Calculated properties

monoclinic ZrPbO$_{4}$ [P2/c] | an optimally tuned hybrid (PBE-based) | tuned fraction of short-range exact exchange: 21.6 % | mean-square spread of the Wannier orbital chosen for optimal tuning: 1.12 Å²
tetragonal FeScC [P4$_{2}$/mmc] | DFT-r2SCAN | ρ: 4.62 g/cm^3 | energy above the convex hull of competing phases: 112 meV/atom | E$_{coh}$: 5.73 eV/atom | D(E$_{F}$): 0.47 per eV per atom
rhombohedral HfBa$_{4}$O$_{6}$ [R$\bar{3}$c], Hf 4f core-level photoemission, reference: hafnium, in space group 194 | DFT-r2SCAN | binding energy relative to the valence band maximum: 13.72 eV | BE shift: -0.48 eV | initial-state contribution to the core-level shift: -2.35 eV | core-level shift due to final-state effects: 1.86 eV
ScAuGaAl [Pmmm] | DFT-r2SCAN | unscreened plasma frequency: 6.08 eV | RMS Fermi velocity: 8.24 ×10⁵ m/s | ρ$_{0λ}$ product: 11.4 ×10⁻¹⁶ Ω m² | lowest Drude plasma frequency: 5.92 eV | maximum plasma frequency: 6.33 eV | resistivity × MFP along the best axis: 10.4 ×10⁻¹⁶ Ω m²
rhombohedral Bi$_{2}$PtSe [R$\bar{3}$m] | DFT-HSE06 | calculated E$_{g}$: 0.00 eV
C7H4AgBrO3 [No. 14] | r²SCAN+rVV10 | closest H–O contact distance: 1.01 angstrom | closest H–C contact distance: 1.08 angstrom | closest C–O contact distance: 1.25 angstrom | smallest carbon–carbon separation d$_{min}$: 1.38 angstrom | closest C–Br contact distance: 1.90 angstrom | closest Ag–O contact distance: 2.19 angstrom
NaLiPaS3 [P21/m] | DFT-r2SCAN | absolute local spin moment on Pa including SOC: 0.80 μ_B
triclinic MnCs$_{3}$O$_{3}$ [P$\bar{1}$], (010) face, top layer Cs, then Cs and 2 O | r²SCAN+U (remark: The ionisation energy lies outside the usual range, so it may be wrong) | magnetic moment within the atomic spheres of the uppermost Mn atoms: 3.14 μ_B
tetragonal Al$_{7}$ZnBa$_{2}$ [P$\bar{4}$m2] | DFT-r2SCAN | modulus of rigidity: 35.2 GPa | E: 86.8 GPa | Poisson ratio: 0.23 | ρ: 3.76 g/cm^3 | bulk modulus of elasticity: 53.7 GPa | universal anisotropy index A^U: 0.13
CaZn2As2 [P-3m1], Zn on Ca's site | DD-RSH-CAM | transition level ε(1-/0) measured from the VBM: 0.83 eV | transition level ε(1-/0) measured down from the CBM: 0.53 eV
tetragonal NiZrP$_{2}$ [P4/nmm] | DFT-r2SCAN | vibrational Helmholtz energy A$_{vib}$ at 50 K: 43 meV/atom | vibrational Helmholtz energy A$_{vib}$ at 100 K: 41 meV/atom | vibrational Helmholtz energy A$_{vib}$ at 200 K: 29 meV/atom | vibrational Helmholtz energy A$_{vib}$ at 298 K: 7 meV/atom | vibrational Helmholtz energy A$_{vib}$ at 600 K: -102 meV/atom | vibrational Helmholtz energy A$_{vib}$ at 1000 K: -304 meV/atom
orthorhombic Al$_{2}$Ba$_{3}$F$_{12}$ [Pnnm] | DFT-r2SCAN | first-order pressure coefficient of the electronic gap: 75.2 meV/GPa | calculated change in band gap per unit volumetric strain: -4.93 eV | calculated direct band gap deformation potential ∂E$_{g}$,dir/∂ln V: -4.93 eV | bulk modulus of elasticity: 65.6 GPa
zinc blende GaSb, under biaxial strain of +2.4% in the (111) plane | r²SCAN+rVV10 (remark: doubtful: the gap is so narrow that the bands may be crossed or inverted) | calculated minimum direct band gap: 0.204 eV; vs lab value: unstrained GaSb (F-43m): band gap 0.67 eV (direct)
AuCu3-type Sn$_{3}$Y [Pm$\bar{3}$m], (111) face, top layer Sn3Y, then Sn3Y | DFT-r2SCAN | outward relaxation of surface Y atoms relative to the slab center: -0.23 angstrom | outward relaxation of surface Sn atoms relative to the slab center: 0.11 angstrom
tetragonal GaCuMn$_{2}$N [P4/mmm] | DFT-r2SCAN (remark: not the ground state) | ρ: 6.881 g/cm^3 | average nearest-neighbor distance ⟨d$_{NN}$⟩: 2.138 angstrom | cell parameter a: 3.979 angstrom | c lattice constant: 3.920 angstrom | average distance from the Cu site to its 2 nearest neighbors: 1.960 angstrom
monoclinic Cd$_{3}$LiCsO$_{4}$ [Cm], (010) face, d$_{slab}$ = 5.6 Å | DFT-r2SCAN | surface EA: 3.29 eV
trigonal TaKO$_{2}$F [P3$_{1}$21] | DFT-r2SCAN | net magnetic moment μ: 0.00 μB/atom
tetragonal ordered LiIn$_{0.5}$Ga$_{0.5}$Te$_{2}$ [I$\bar{4}$], at 8 GPa | DFT-PBEsol | mean atomic volume: 25.5 Å³ per atom
cubic Al$_{2}$Mo$_{3}$C [P4$_{1}$32], (100) face, top layer Mo, then Al | DFT-r2SCAN | outward relaxation of surface Mo atoms relative to the slab center: -0.18 angstrom
trigonal In$_{2}$TeO$_{6}$ [P321] | DFT-r2SCAN | bulk elastic modulus: 165 GPa
rock-salt TaC [Fm-3m] | r²SCAN+rVV10 | mean atomic volume: 11.0 Å³ per atom; vs lab value: volume 11.04 Å³/atom (diffraction)
monoclinic Ru$_{2}$Ca$_{4}$O$_{9}$ [P2$_{1}$/c] | DFT-r2SCAN | stiffness matrix element C$_{44}$: 78.6 GPa | stiffness matrix element C$_{55}$: 75.5 GPa | stiffness matrix element C$_{66}$: 83.1 GPa | stiffness matrix element C$_{15}$: -0.8 GPa | stiffness matrix element C$_{25}$: 18.1 GPa | stiffness matrix element C$_{35}$: -15.2 GPa
orthorhombic Au$_{5}$Pd$_{2}$Mg [Pbam] | DFT-r2SCAN | mean atomic volume: 16.7 Å³ per atom
tetragonal NiVTi [P4/nmm] | DFT-r2SCAN | imaginary part of the dielectric constant due to interband transitions at 0.5 eV: 76 | imaginary part of the dielectric constant due to interband transitions at 0.75 eV: 64 | imaginary part of the dielectric constant due to interband transitions at 1 eV: 38 | imaginary part of the dielectric constant due to interband transitions at 1.25 eV: 31 | imaginary part of the dielectric constant due to interband transitions at 1.5 eV: 27 | imaginary part of the dielectric constant due to interband transitions at 2 eV: 25
rhombohedral WNb$_{2}$Ba$_{4}$O$_{12}$ [R$\bar{3}$m] | r²SCANh, of the electrons alone, at long wavelengths | linear birefringence: 0.137 | RI: 2.080
La2Cu4AuGe3 [P-4m2] | DFT-r2SCAN | V$_{zz}$(La): 2.80 ×10²¹ V/m² | EFG asymmetry parameter η at the La site: 0.91 | modulus of the lanthanum nuclear quadrupole coupling e²Qq/h: 14.0 MHz | maximum lanthanum nuclear quadrupole resonance (NQR) frequency: 2.73 MHz
Gd3In [Pm-3m] | DFT-r2SCAN | mean E$_{vac}$ for a set of vacancies: 1.72 eV
monoclinic MnCu$_{2}$O$_{5}$ [C2/m] | DFT-r2SCAN | average manganese spin moment with its induced spin polarisation included: 0.79 μ_B
Ca3SiP4 [Pnma] | DFT-r2SCAN | average Bader volume of Ca: 14.3 Å³ | average Bader volume of Si: 9.3 Å³ | average Bader volume of P: 30.6 Å³
monoclinic ScCuCaTe$_{3}$ [P2$_{1}$/m] | r²SCAN+rVV10 | V$_{zz}$(Ca): -1.27 ×10²¹ V/m² | EFG asymmetry parameter η at the Ca site: 0.72 | modulus of the calcium nuclear quadrupole coupling e²Qq/h: 1.25 MHz | maximum calcium nuclear quadrupole resonance (NQR) frequency: 0.253 MHz | V$_{zz}$(Cu): -0.45 ×10²¹ V/m² | EFG asymmetry parameter η at the Cu site: 0.50
cubic CoF$_{2}$ [Fm$\bar{3}$m], (331) face, top layer F, then Co | r²SCAN+U | energy of the lowest unoccupied surface state below the CBM: 0.38 eV | isotropic part of the surface stress tensor (positive for tension): 2.3 N/m
tetragonal SnZnCu$_{2}$S$_{4}$ [P$\bar{4}$2c] | r²SCAN shifted to the HSE06 gap | calculated absorption onset relative to the band gap: 0.05 eV | E$_{onset}$ (direct absorption, α = 10/μm): 2.19 eV | direct-transition absorption coefficient α(589 nm): 8.7 per μm | theoretical maximum power conversion efficiency of a 0.5 μm thick solar cell from direct absorption: 31.7 %